First-principles data

Formula  Symmetry  Theory  Result  measured
MgScAlO4 (magnesium scandium aluminum oxide)  #74  r²SCAN  modulus of rigidity 107 GPa; Young's modulus of elasticity 270 GPa; Poisson's ratio 0.26; density ρ 3.62 g/cm3; B 187 GPa; A_U 0.13  MgScAlO4 (rhombohedral YbFe2O4-type layered, R-3m): bulk modulus = 143 GPa (300 K, high-pressure synchrotron powder XRD)
Y2Rh3AuHg2 intermetallic  #47  r²SCAN+rVV10  modulus of rigidity 50 GPa; Young's modulus of elasticity 133 GPa  -
CuAg4Ga2 intermetallic  #65  r²SCAN  modulus of rigidity 29.9 GPa; Young's modulus of elasticity 81.1 GPa; Poisson's ratio 0.36; density ρ 8.93 g/cm3; B 94.6 GPa; A_U 1.9  -
Ta4CN3  #221  r²SCAN  modulus of rigidity 158 GPa; Young's modulus of elasticity 412 GPa  -
LaSb3Te7Se2  #20  r²SCAN  modulus of rigidity 11 GPa; Young's modulus of elasticity 27 GPa  -
LuPdAl intermetallic  #189  r²SCAN  modulus of rigidity 28.9 GPa; Young's modulus of elasticity 79.7 GPa; Poisson's ratio 0.38; density ρ 9.03 g/cm3; B 111 GPa; A_U 4.9  -
YbMg2Bi2 intermetallic  #164  r²SCAN+rVV10  modulus of rigidity 27 GPa; Young's modulus of elasticity 68 GPa  -
TaNb8 intermetallic  #139  r²SCAN  modulus of rigidity 30.8 GPa; Young's modulus of elasticity 87.4 GPa; Poisson's ratio 0.42; density ρ 9.45 g/cm3; B 178 GPa; A_U 1.6  -
MnAl2Sb2(PO4)6  #148  r²SCAN+U  modulus of rigidity 56.2 GPa; Young's modulus of elasticity 140 GPa; Poisson's ratio 0.24; density ρ 3.61 g/cm3; B 86.7 GPa; A_U 0.89  -
MgScHf2N4 (magnesium scandium hafnium nitride)  #74  r²SCAN  modulus of rigidity 170 GPa; Young's modulus of elasticity 407 GPa; Poisson's ratio 0.20; density ρ 8.84 g/cm3; B 223 GPa; A_U 0.04  -
HfCoRhZn  F-43m  r²SCAN  modulus of rigidity 66.0 GPa; Young's modulus of elasticity 175 GPa; Poisson's ratio 0.32; density ρ 11.7 g/cm3; B 166 GPa; A_U 0.75  -
manganous phosphate  #14  r²SCAN+U  modulus of rigidity 27.1 GPa; Young's modulus of elasticity 72.0 GPa; Poisson's ratio 0.33; density ρ 3.36 g/cm3; B 62.7 GPa; A_U 0.84  Mn3(PO4)2 (phase not stated): density = 3.798 g/cm³ (X-ray cell)
Ba6RhPd  C2/m  r²SCAN+rVV10  modulus of rigidity 8.1 GPa; Young's modulus of elasticity 20.2 GPa; Poisson's ratio 0.24; density ρ 4.47 g/cm3; B 12.3 GPa; A_U 0.54  -
molybdenum mononitride  #221  r²SCAN  modulus of rigidity 208 GPa; Young's modulus of elasticity 516 GPa; Poisson's ratio 0.24; density ρ 7.98 g/cm3; B 333 GPa; A_U 0.57  MoN (P63mc): shear modulus = 190 GPa (ultrasonic sound velocities); MoN (hexagonal delta, P63mc): bulk modulus = 335 GPa (powder, synchrotron XRD in diamond-anvil cell); MoN (hexagonal): density = 9.2 g/cm³ (298 K)
Heusler Fe2TiSn  Fm-3m  r²SCAN  modulus of rigidity 74 GPa; Young's modulus of elasticity 188 GPa  -
LaRh2Ge2  I4/mmm  r²SCAN  modulus of rigidity 69.2 GPa; Young's modulus of elasticity 175 GPa; Poisson's ratio 0.27; density ρ 8.71 g/cm3; B 123 GPa; A_U 0.47  -